compound	symmetry	case	theory	remark	result	experiment
Ca$_3$InN$_3$ (1 1 1)	Cmcm, #63	outermost layer Ca, subsurface CaN	r2SCAN	-	shift of the outer Ca atoms toward the vacuum, relative to the slab midplane -0.26 angstrom	-
Ta$_6$V$_2$Au	Immm, #71	-	PBEsol	without LO-TO splitting	highest optical phonon frequency at Γ 235 cm⁻¹	-
Sr$_2$MnCrO$_6$	P4/mmm, #123	-	r2SCAN+U	-	per-atom electron population of the occupied Mn(3d) states 4.8; Mn 3d-band center vs. E$_F$ (occupied states) -4.52 eV; per-atom electron population of the occupied Cr(3d) states 4.0; Cr 3d-band center vs. E$_F$ (occupied states) -3.44 eV; per-atom electron population of the occupied O(2p) states 5.1; O 2p-band center vs. E$_F$ (occupied states) -2.93 eV	-
NiSc$_6$Br$_{10}$	P$\bar{1}$, #2	-	r2SCAN+rVV10	-	E above hull 0.0 meV/atom; cohesion energy 4.33 eV per atom; density ρ 4.23 g/cm3	-
KAuBrCl$_2$	C2/m, #12	-	r2SCAN+rVV10	-	electron DOS mass m$_{de}$ 2.2 m_e; CB effective density of states at 300 K 8.2e+19 cm⁻³; spacing of the two lowest CBs 3.30 eV; hole eff. mass 3.1 m_e; valence band DOS mass 7.2 m_e; effective density of states in the valence band at 300 K 4.8e+20 cm⁻³	-
Rb$_4$AuICl$_2$	P2/m, #10	-	r2SCAN+rVV10	-	electron DOS mass m$_{de}$ 1.2 m_e; CB effective density of states at 300 K 3.1e+19 cm⁻³; spacing of the two lowest CBs 0.70 eV; hole eff. mass 3.1 m_e; valence band DOS mass 4.7 m_e; effective density of states in the valence band at 300 K 2.5e+20 cm⁻³	-
Nb$_3$SCl$_7$	P3m1, #156	-	r2SCAN+rVV10	-	magnitude of C$_Q$(S) 3.19 MHz; highest-frequency S NQR line 1.60 MHz	-
La$_2$SeSF$_2$	P4mm, #99	-	r2SCAN	-	average on-site IFC (La) 135 N/m; average on-site IFC (Se) 110 N/m; average on-site IFC (S) 86 N/m; average on-site IFC (F) 68 N/m	-
Lu4Hf3O12	P-1	neutral Lu vacancy, site 2i at 0.31 0.13 0.61, Lu-rich	r2SCAN	-	formation energy of the unrelaxed defect 15.61 eV; total magnetic moment change ΔM 1 μB	-
Ir$_7$Al	Fm$\bar{3}$m, #225	neutral Al-site vacancy (VAl), 32-atom supercell, Al-rich conditions	rev-vdW-DF2	doubtful: it includes the strain energy of another functional's geometry	formation enthalpy 3.23 eV	-
NbIr$_2$Co	Ama2, #40	-	PBEsol	-	min. optical phonon freq. at Γ (imag. as negative) 105.5 cm⁻¹	-
MgYRh$_2$SnSi	C2/m, #12	-	PBEsol	-	ΔH$_f$ -0.81 eV per atom	-
Sr$_2$AgAl$_7$	P$\bar{4}$m2, #115	-	r2SCAN	-	per-atom electron population of the occupied Ag(4d) states 9.8; Ag 4d-band center vs. E$_F$ (occupied states) -5.36 eV; per-atom electron population of the occupied Al(3p) states 2.4; Al 3p-band center vs. E$_F$ (occupied states) -2.81 eV	-
KCuSe	Cmcm	-	r2SCAN+rVV10	-	ΔH$_f$ -0.78 eV per atom	-
Ca4Bi2Sb	I-42d	-	r2SCAN+rVV10	-	bandgap calculated with spin–orbit coupling (SOC) 0.00 eV	-
RbBaPuCl$_6$	P$\bar{3}$1c, #163	-	r2SCAN+rVV10 shifted to the HSE06 gap	-	direct optical absorption onset E$_{onset}$ at 1 μm⁻¹ 5.95 eV; calculated excess of the optical onset over the energy gap 2.25 eV; direct optical absorption onset E$_{onset}$ at 10 μm⁻¹ 6.25 eV; direct optical absorption coefficient α at λ = 589 nm 0.00 per μm; ideal solar conversion efficiency of a 0.5 micron thick PV cell without phonon-assisted absorption 0.0 %	-
ScAuAl	P$\bar{6}$2m, #189	-	r2SCAN	-	bulk modulus B$_0$ 116 GPa	-
Ba(OCN)I	Pnma	-	r2SCAN	-	principal component of the electric field gradient at the barium site 6.85 ×10²¹ V/m²; η of the EFG at Ba 0.24; magnitude of C$_Q$(Ba) 39.1 MHz; highest-frequency Ba NQR line 19.7 MHz; principal component of the electric field gradient at the carbon site -3.07 ×10²¹ V/m²; η of the EFG at C 0.17	-
Mg$_3$La/AlGaN$_2$(000$\bar{1}$) interface	-	-	r2SCAN	-	interfacial energy γ -0.12 J m⁻²	-
ScZr$_2$Sb$_2$	P4/mbm, #127	-	r2SCAN	-	per-atom electron population of the occupied Sc(3d) states 1.9; Sc 3d-band center vs. E$_F$ (occupied states) -1.45 eV; per-atom electron population of the occupied Zr(4d) states 3.3; Zr 4d-band center vs. E$_F$ (occupied states) -2.03 eV; per-atom electron population of the occupied Sb(5s) states 1.5; Sb 5s-band center vs. E$_F$ (occupied states) -10.24 eV	-
CaPtAs	I4$_1$md, #109	-	r2SCAN	metallic, and in good metals electrons carry most of the heat	B/G ratio 2.78; v$_l$ 4.17 km/s; sound velocity v$_T$ (shear mode) 2.06 km/s; v$_m$ 2.31 km/s; Debye temperature 247 K; minimum lattice contribution to the thermal conductivity 0.60 W/m·K	Debye temperature 260 K (tetragonal noncentrosymmetric CaPtAs type, single crystal, calorimetric, low-temperature specific heat)
C18H14N4OS	P21	-	r2SCAN+rVV10 shifted to the HSE06 gap	-	direct optical absorption onset E$_{onset}$ at 1 μm⁻¹ 3.45 eV; calculated excess of the optical onset over the energy gap 0.01 eV; direct optical absorption onset E$_{onset}$ at 10 μm⁻¹ 3.61 eV; direct optical absorption coefficient α at λ = 589 nm 0.00 per μm; ideal solar conversion efficiency of a 0.5 micron thick PV cell without phonon-assisted absorption 1.4 %	-
Pt$_9$Al$_2$Sb	P4/mmm, #123	-	r2SCAN	-	average interband contribution to Im(ε) in the 800–2500 nm range 26	-
SnSi$_2$O$_6$	C222, #21	under biaxial strain of +2.4% in the (001) plane, other dimensions fixed	mBJ	-	electron effective mass 0.80 m_e	-
Y3ScS4	Cmmm	-	r2SCAN	-	mean net atomic charge of Y from Bader analysis 1.73 e; mean net atomic charge of Sc from Bader analysis 1.61 e; mean net atomic charge of S from Bader analysis -1.70 e	-
PtAg$_3$	Pm$\bar{3}$m, #221	-	r2SCAN	-	Raman scattering efficiency S of the strongest mode 0 ×10⁻⁹ per cm per sr; combined scattering efficiency of all Raman-active modes 0 ×10⁻⁹ per cm per sr	-
Ba3CoON2	P4/mmm	-	r2SCAN	-	Curie-Weiss temperature θ$_{CW}$ -28 K	-
SrRhSn2	Cmcm	-	r2SCAN	-	bulk modulus B$_0$ 62 GPa	-
Ni$_2$AgSn	F$\bar{4}$3m, #216	-	LDA	-	average DOS within approximately ±0.2 eV of the Fermi level 0.599 states/eV per atom; ⟨v$_F$⟩ 5.893 10⁵ m/s	-
Ti$_2$Ag$_2$C	R$\bar{3}$m, #166	-	PBEsol	without LO-TO splitting	highest optical phonon frequency at Γ 685 cm⁻¹	-
Ag2BrI	-	sheet, two layers, turned 180°, I over a hollow	LDA	-	calculated E$_g$ (direct) 1.079 eV	-
Sn$_3$Bi$_3$Sb	P$\bar{1}$, #2	-	r2SCAN+rVV10	-	N_5s(E$_F$) of Sn in states/(eV·Sn atom) 0.072; N_5p(E$_F$) of Sn in states/(eV·Sn atom) 0.39; N_6s(E$_F$) of Bi in states/(eV·Bi atom) 0.039; N_6p(E$_F$) of Bi in states/(eV·Bi atom) 0.46; N_5s(E$_F$) of Sb in states/(eV·Sb atom) 0.052; N_5p(E$_F$) of Sb in states/(eV·Sb atom) 0.40	-